DFT results

Task: estimate the RPBE result for Cr3B4 [Immm, no. 71].
Answer: spin moment per Cr atom 0.00 Bohr magnetons

Task: estimate the revPBE result for tongbaite (Cr3C2).
Answer: spin moment per Cr atom 0.00 Bohr magnetons and spin moment per C atom 0.00 Bohr magnetons

Q: What does AM05 give for HgCr2S4 [Fd-3m]?
A: The spin moment per Cr atom is 2.66 Bohr magnetons.
When HgCr2S4 (Fd-3m) is measured, the ordered moment is 2.7 μB (for Cr, 1.5 K, neutron powder diffraction).

Q: What does r²SCAN+D4 give for spinel CdCr2Se4 [Fd-3m, no. 227]?
A: The spin moment per Cr atom is 2.94 Bohr magnetons.

Task: estimate the PBE0 result for A15 Cr3Ga [Pm-3n].
Answer: spin moment per Cr atom 3.46 Bohr magnetons

Q: What does BEEF-vdW give for MgCr2O4 [Cmcm]?
A: The spin moment per Cr atom is 2.34 Bohr magnetons.
In experiments on MgCr2O4 (phase not stated), the ordered moment is 2.63 μB (for Cr, 4.2 K).